{"formula": "MgCdSSe", "sg": "P3m1", "case": "pressure: 8 GPa", "xc": "r2SCAN", "lowest optical phonon frequency at Γ (imaginary shown as negative) [1/cm]": 35.29}
{"formula": "Sc5SbTe4", "sg": "I4/m", "case": "(100) surface, 9.2 Å film", "xc": "HISS", "calculated band gap E_g [eV]": 0.0}
{"formula": "Ti3Co3Ge2Si", "sg": "P-62m", "case": "-3% uniaxial strain along [11-20], other dimensions held", "xc": "PBEsol", "average nearest-neighbor distance ⟨d_NN⟩ [Å]": 2.393, "minimum first-shell coordination distance d_min of Co [Å]": 2.307, "longest Co–X distance (X = first-shell neighbor) [Å]": 2.901}
{"formula": "BaAu2GeSe3S", "sg": "P1", "xc": "r2SCAN+rVV10", "average volume per atom [Å³ per atom]": 27}
{"formula": "RbHg3F7", "sg": "C2/m", "xc": "r2SCAN", "average volume per atom [Å³ per atom]": 16}
{"formula": "Li2MgBi", "sg": "Fm-3m", "xc": "r2SCAN+rVV10", "charge-current spin polarization P_j (majority spin positive) [%]": 0.00, "rms Fermi velocity [10⁵ m/s]": 9.68, "minimum directional plasma frequency [eV]": 6.02, "ρλ product [10⁻¹⁶ Ω m²]": 13.7, "resistivity–mean free path product along the most favorable axis [10⁻¹⁶ Ω m²]": 13.7, "resistivity scaling figure of merit ρ_0 × λ (worst axis) [10⁻¹⁶ Ω m²]": 13.7}
{"formula": "Ba(XeF2)5(AsF6)2", "sg": "Fmmm", "xc": "r2SCAN", "conduction-band effective mass [mₑ]": 1.70}
{"formula": "C3H12Li2N6O7S", "sg": "C2/c", "case": "(001) surface, ending in half a plane of H over half a plane of H, HON, H, N, Li, H2O, C3O3N2S, H2O, Li, N, H, HON and 2 H, from the bulk band edges", "xc": "HSE06", "valence band maximum below the vacuum level [eV]": 7.0}
{"formula": "D022 NbAl3", "sg": "I4/mmm", "xc": "r2SCAN+SOC", "remark": "The undoped crystal's own electrons and holes change the coefficient by 10 μV/K or more up to 10²¹ per cm³ at 300 K, up to 10²¹ at 600 K and up to 10²¹ at 900 K, and the second set's often at heavier doping and lower temperature too. Those values hang on the overlap, and on giving electrons and holes the same relaxation time. HSE06 gives these bands no gap", "intrinsic carrier concentration at 300 K [cm^-3]": 3.4e+20, "intrinsic carrier concentration at 600 K [cm^-3]": 4.1e+20, "intrinsic carrier concentration at 900 K [cm^-3]": 4.9e+20}
{"formula": "monoclinic copper(II) fluoride", "experiment": "ordered moment = 0.75 μB (monoclinic distorted rutile, for Cu, neutron powder diffraction)", "xc": "r2SCAN", "max. atomic-sphere spin moment m_s [μ_B]": 0.74, "min E(other magnetic orders) − min E(altermagnetic orders) [meV per magnetic atom]": -5.3}
{"formula": "Sr2NpTiO6", "sg": "C2/m", "xc": "r2SCAN", "E_hull [meV atom⁻¹]": 53, "cohesive energy of the solid [eV atom⁻¹]": 6.36, "calculated density [g/cm3]": 6.65, "formation energy with SOC [eV atom⁻¹]": -3.387}
{"formula": "PtGeS", "sg": "Pca21", "case": "at 600 K", "xc": "r2SCAN", "median mean free path of heat-carrying phonons [nm]": 65, "median phonon group velocity (heat-carrying modes) [km s⁻¹]": 2.6, "median relaxation time τ of the heat carriers [ps]": 23}
{"formula": "1L MoSSe (S side down) contacted by TiTe2", "xc": "r2SCAN+rVV10", "unrelaxed work of adhesion [J/m^2]": 0.277, "monolayer–substrate separation [Å]": 3.511, "contact work function [eV]": 5.027, "sheet-induced vacuum level shift [eV]": -0.700}
{"formula": "MgHfZn", "sg": "P4/nmm", "xc": "HISS", "average volume per atom [Å³ per atom]": 20}
{"formula": "Ba2AgAu3Sb4", "sg": "P-4m2", "xc": "r2SCAN+rVV10", "electric field gradient V_zz at Ba [×10²¹ V/m²]": 2.19, "EFG asymmetry (Ba)": 0.19, "magnitude of e²qQ/h at the Ba site [MHz]": 12.5, "highest Ba NQR frequency [MHz]": 6.27, "electric field gradient V_zz at Ag [×10²¹ V/m²]": -1.91, "EFG asymmetry (Ag)": 0.00}
{"formula": "BiSnSbO6", "sg": "P-31c", "xc": "r2SCAN", "number of 6s electrons per bismuth atom in filled states": 1.8, "centroid of the occupied Bi 6s PDOS (E_VBM = 0) [eV]": -8.36, "number of 6p electrons per bismuth atom in filled states": 1.2, "centroid of the occupied Bi 6p PDOS (E_VBM = 0) [eV]": -4.13, "number of 5s electrons per tin atom in filled states": 0.6, "centroid of the occupied Sn 5s PDOS (E_VBM = 0) [eV]": -6.90}